Calculated properties

According to r2SCAN+rVV10, Bi1 F6 Si1 (R32) has a calculated min. direct gap of 2.56 eV.
According to HSE06, Br1 Cl2 Sc1 Y1 (C2/m) has a calculated band gap of 1.14 eV.
At the PBE level, RbLuTe2 (R-3m) shows a ρ of 5.81 g/cm3, an E_compound − E_competing phases of -93 meV atom⁻¹ and a cohesive energy of 3.77 eV per atom.
According to rev-vdW-DF2, Cu2 Lu1 Si2 (I4/mmm) has an electronic DOS in a window of about ±0.2 eV centered on the Fermi energy of 0.203 states/eV per atom.
According to r2SCAN, In1 La1 Pt1 (P-62m) has a magnetic moment of 0.00 μB per atom.
At the PBEsol level, AlAs (aluminum arsenide) shows a length of lattice vector a of 5.685 angstrom, a ρ of 3.684 g/cm3, a mean nearest-neighbor separation of 2.462 angstrom and a mean nearest-neighbour (NN) distance of aluminum for a coordination number of 4 of 2.462 angstrom. In the lab, it shows a = 5.661 Å (cubic, 300 K) and a density of 3.76 g/cm³ (zincblende, calculated from lattice parameter).
At the r2SCAN+rVV10 level, a (10-11)-oriented Cs1 F3 Sc1 surface (R-3m) (a different cut) (remark: may be polar) shows a γ_surf of 0.38 J m-2.
According to r2SCAN, Cu2ZnO2 (P41212) has a ρ of 6.20 g/cm3, an E_compound − E_competing phases of 54 meV atom⁻¹ and a cohesive energy of 3.89 eV per atom.
According to HSEsol, Cu2CdGeTe4 (I-42m) has a calculated band gap of 0.73 eV.
At the r2SCAN level, F5 K1 Sn1 (P4/mmm) shows a ρ of 3.30 g/cm3 and a cohesive energy of 4.08 eV per atom.
According to r2SCAN, a (0001)-oriented Cs1 Ge1 Ir1 surface (P6_3/mmc) has a γ_surf of 0.35 J m-2.
At the r2SCAN level, Ba1 La1 Pt2 (Pmmn) shows a magnetic moment of 0.00 μB per atom.
At the HSE06 level, MgWO4 (magnesium tungstate) (P2/c) shows a calculated min. direct gap of 4.72 eV. In the lab, it shows an optical gap of 4.17 eV (at an unstated temperature, by ultraviolet–visible spectroscopy, on a sample made by solid-state reaction).
According to r2SCAN, SrS4O13 (P1) has a static dielectric constant κ of 4.9.
At the PBE level, NaCl-type barium telluride shows a volume of 44.2 A^3/atom. In experiments on BaTe (Fm-3m), the volume is 42.62 Å³/atom (diffraction).
According to PBE, UAuSi (P-6m2) has a magnetic moment of 0.00 μB per atom.
According to HSE06, KZnCrO3 (R3m) has a calculated band gap of 3.52 eV.
At the HSE (33% exact exchange) defect energies with mass action level, Be-doped CuGaSe2 (10^19.6 cm⁻³) grown at 950 °C with an anion share of 1 and a Cu share of 1 shows a log₁₀(p/cm⁻³) of 19.82 and a supersaturation Δμ of -0.293 eV.
According to r2SCAN, MgNi2Be3 (P6/mmm) has a heat of formation of -0.24 eV per atom.
According to r2SCAN, B2 Mg1 O6 Sn1 (R-3) has a ρ of 4.52 g/cm3, an E_compound − E_competing phases of -30 meV atom⁻¹ and a cohesive energy of 5.96 eV per atom.
According to PBEsol, Ag2 Au1 In1 (P4/mmm) has a compression modulus of 115 GPa.
At the PBE level, O8 Si2 Sn1 Ti1 (P3m1) shows a calculated band gap of 3.52 eV.
According to r2SCAN+U, Mg1 Mo1 O6 Se1 (P2_1) has a volume of 14.4 A^3/atom.
According to PBE, Pd1 Sc2 Te1 (Fm-3m) has a ρ of 6.47 g/cm3, an E_compound − E_competing phases of 343 meV atom⁻¹, a cohesive energy of 4.28 eV per atom and a total DOS at the Fermi energy of 0.97 per eV per atom.